DFT results

We ran r²SCAN on Sr4V3C3Cl4F4 (No. 63) and found that its density is 4.22 g/cm³, its energy above competing phases is 65 meV/atom, its cohesive energy is 5.47 eV/atom and its states at Fermi level is 0.17 per eV per atom.
We ran r²SCAN on Y5Ir3 (No. 130) and found that its density is 8.97 g/cm³, its energy above competing phases is -34 meV/atom, its cohesive energy is 6.08 eV/atom and its states at Fermi level is 0.64 per eV per atom.
When Ni2PtGa (No. 63) is calculated with r²SCAN, the density is 12.71 g/cm³, the energy above competing phases is 20 meV/atom, the cohesive energy is 4.83 eV/atom and the states at Fermi level is 0.62 per eV per atom.
When melt-quenched amorphous titanium silicon lanthanum oxide (Ti0.52Si0.3La0.18O1.91) is calculated with r2SCAN+rVV10 (remark: a learned potential made the glass), the density is 3.95 g/cm³.
When Cu2PdO3 (No. 15) is calculated with r2SCAN+U, the density is 6.86 g/cm³ and the energy above competing phases is 2 meV/atom.
We ran PBEsol on VIrB (No. 62) and found that its density is 12.67 g/cm³, its energy above competing phases is 205 meV/atom and its states at Fermi level is 0.73 per eV per atom.
We ran r²SCAN on LiLa2Ni4Ge3 (No. 99) and found that its density is 7.04 g/cm³, its energy above competing phases is 94 meV/atom, its cohesive energy is 4.47 eV/atom and its states at Fermi level is 0.69 per eV per atom.
We ran r²SCAN on Sc2Ag4Zn3 (No. 69) (remark: elastically unstable) and found that its density is 7.79 g/cm³.
We ran r²SCAN on beryllium phosphide (Be3P2) (No. 72) and found that its density is 2.17 g/cm³ and its cohesive energy is 3.95 eV/atom. Measurements on Be3P2 (α, Ia-3) find a density of 2.25 g/cm³.
When Sr4Ag3As3I2 (R3m) is calculated with PBEsol, the density is 5.52 g/cm³ and the energy above competing phases is 10 meV/atom.
We ran r²SCAN on YVCo3 (Pmmn) (no spin) and found that its density is 7.29 g/cm³, its cohesive energy is 4.49 eV/atom and its states at Fermi level is 1.717 per eV per atom.
When YCuAlP (No. 160) is calculated with r2SCAN+rVV10, the density is 4.69 g/cm³, the cohesive energy is 4.70 eV/atom and the states at Fermi level is 0.256 per eV per atom.
We ran r²SCAN on SrAl2B2O7 (R32) and found that its density is 2.731 g/cm³, its mean distance to the nearest neighbour is 1.546 Å, its lattice constant a is 4.903 Å, its lattice constant c is 24.11 Å and its mean distance from Al to its 4 nearest neighbours is 1.750 Å. Experiment gives it a = 4.904, c = 23.935 Å (diffraction).
When amorphous Zr29.7Ti3.7O66.7 is calculated with r2SCAN+rVV10 (remark: a learned potential made the glass), the density is 5.39 g/cm³.
We ran r2SCAN+rVV10 on amorphous Ti51Nb39Si10 oxide (remark: a learned potential made the glass) and found that its density is 3.93 g/cm³.
We ran r²SCAN on Zr3TaSn2 (No. 164) and found that its density is 9.004 g/cm³, its mean distance to the nearest neighbour is 2.920 Å, its lattice constant a is 4.970 Å, its lattice constant c is 5.967 Å and its mean distance from the Zr site to its 14 nearest neighbours is 3.241 Å.
When CsAg2VSe3S (No. 40) is calculated with r²SCAN, the density is 4.63 g/cm³, the energy above competing phases is -3 meV/atom and the cohesive energy is 3.48 eV/atom.
When Hg2Zn2Ti9N8 (No. 164) is calculated with r²SCAN, the density is 7.36 g/cm³, the energy above competing phases is 31 meV/atom, the cohesive energy is 5.51 eV/atom and the states at Fermi level is 0.47 per eV per atom.
When iron platinum (FePt) (No. 141) is calculated with r²SCAN, the density is 14.90 g/cm³, the cohesive energy is 5.45 eV/atom and the states at Fermi level is 0.737 per eV per atom. Measurements on FePt (tetraferroplatinum, tetragonal, P4/mmm) find a density of 15.16 g/cm³.
We ran r2SCAN+rVV10 on K2Ga4O7 (No. 14) and found that its density is 4.39 g/cm³, its energy above competing phases is 81 meV/atom and its cohesive energy is 4.66 eV/atom.
When hcp In (P63/mmc) is calculated with r2SCAN+rVV10, the density is 7.39 g/cm³, the energy above competing phases is 14 meV/atom, the cohesive energy is 2.63 eV/atom and the states at Fermi level is 0.44 per eV per atom. Experiment gives In (I4/mmm) a cohesive energy of 2.53 eV per atom (heat of atomization). Experiment gives In (face-centred tetragonal, I4/mmm) a density of 7.31 g/cm³ (293 K).
We ran r²SCAN on Sr2Ag3AlGe4 (No. 115) and found that its density is 6.32 g/cm³.
When MoTeSe (No. 186) is calculated with r2SCAN+rVV10, the density is 7.29 g/cm³, the energy above competing phases is 24 meV/atom and the cohesive energy is 4.24 eV/atom.
We ran r2SCAN+rVV10 on Mg3ZnS4 (No. 31) and found that its density is 2.55 g/cm³, its energy above competing phases is 48 meV/atom and its cohesive energy is 3.90 eV/atom.